Computed values

Compound	Symmetry	System	Method	Remark	Result	measured
Ag2Ga2GeO6	C2/m	at 9 GPa	PET-OMAD-S (machine-learned potential)	without LO-TO splitting	top zone-centre optical mode 646 1/cm	-
Mg3YSc3	-	(0001) surface slab, film thickness ~13 Å, plane indexed on the ordered lattice	DFT (r2SCAN)	-	electron work function 3.76 eV	-
GeSi2S6	C2/c	electrons as charge carriers	r2SCAN + SOC	-	thermopower at 600 K for a doping level of 1e+18 cm⁻³ -607 uV/K; thermopower at 600 K for a doping level of 1e+19 cm⁻³ -412 uV/K; thermopower at 600 K for a doping level of 1e+20 cm⁻³ -235 uV/K; thermopower at 600 K for a doping level of 1e+21 cm⁻³ -98 uV/K	-
delafossite CuGaO2	R-3m	-	DFT (r2SCAN)	-	volume 10.9 Å³/atom	volume = 11.32 Å³/atom (diffraction)
La7Ir3	P6_3mc	neutral iridium-on-lanthanum antisite defect (site 3 of 3), La-rich limit, 40-atom supercell	hybrid DFT (HSE06)	doubtful: it includes the strain energy of another functional's geometry	energy of formation 2.79 eV	-
NpIn3	Pm-3m	-	DFT (r2SCAN)	-	average Np Bader charge 1.10 e; average In Bader charge -0.37 e	-
Cs4Ca4AsPSb2	Aem2	-	hybrid DFT (HSE06)	doubtful: it includes the strain energy of another functional's geometry	relative energy vs. I4mm ordering -7.550 meV per atom	-
CsMo3I3Cl4	P-31c	-	r2SCAN+U+rVV10	-	volume 33.2 Å³/atom	-
C15H23AlSi	P-1	-	hybrid DFT (HSE06)	-	theoretical minimum direct band gap 3.50 eV; theoretical electronic band gap Eg with SOC included 3.45 eV	-
Ti2CrFe	Fm-3m	-	MACE-MPA-0 (machine-learned potential)	-	formation enthalpy -0.16 eV per atom	-
P-4m2 Si3Ge(112) [diamond structure (110)] deposited on F-43m CuCl(110)	-	-	r2SCAN+rVV10 with HSE06 band edges	this method missed its lab check	valence band offset (Si3Ge relative to CuCl) 0.82 eV; conduction band offset (Si3Ge relative to CuCl) -0.71 eV	-
LiFeF6	R-3	-	hybrid DFT (HSE06)	-	net magnetic moment μ 0.38 μ_B/atom	-
Ti3TaAl2N2	P3m1	neutral tantalum-on-titanium antisite defect (site 2 of 3), periodic cell with 32 atoms	HSE12	-	DOS near EF (about ±0.4 eV) 0.273 states/eV per atom	-
TiSn3Se8	P2/m	+1.2% strain applied along the [100] axis	r2SCAN+D3(BJ)	-	longest center-to-vertex distance in the Se coordination polyhedron 2.755 Å; avg. transverse strain εT -0.407 %	-
thallium pyrovanadate(10-11) slab	P-3m1	terminated by 2 O, with Tl beneath, from the bulk band edges	DFT (r2SCAN)	-	surface electron affinity (EA) 3.16 eV	-
tetragonal zircon BiVO4	I41/amd	-	hybrid DFT (HSE06)	-	minimum optical phonon frequency ω_min at the Γ point (imaginary modes negative) 56.71 1/cm	-
CoCu6Ga3(111) slab	P4/mmm	-	DFT (r2SCAN)	-	E_surf 1.32 J m-2	-
Sc4NiIn12	Im-3m	-	DFT (r2SCAN)	-	volume 22.1 Å³/atom	-
Y2PtAgGa4	Amm2	-	DFT (r2SCAN)	-	real dielectric function ε1(633 nm) -0.16; ε2 at 633 nm 21	-
Li2FeO2	C2/m	-	r2SCAN+U	-	volume 8.9 Å³/atom	-
CaPb3F8	Pm-3m	-	DFT-PBEsol	-	bulk modulus K 78 GPa	-
Cs5HI4	I4	-	r2SCAN+rVV10	-	first-neighbor distance r(Cs–H) 3.16 Å; first-neighbor distance r(Cs–I) 3.73 Å	-
Ag2HgSiSe4	Pmn2_1	-	DFT-PBEsol	-	optical reflectance for 589 nm light 32.43 %; refractive index at a wavelength of 589 nm 3.427; extinction coefficient k at 589 nm 0.830; refractive index at a wavelength of 193 nm 1.897; extinction coefficient k at 193 nm 1.799	-
Sc4RhAl	F-43m	-	DFT (r2SCAN)	-	formation enthalpy -0.57 eV per atom	-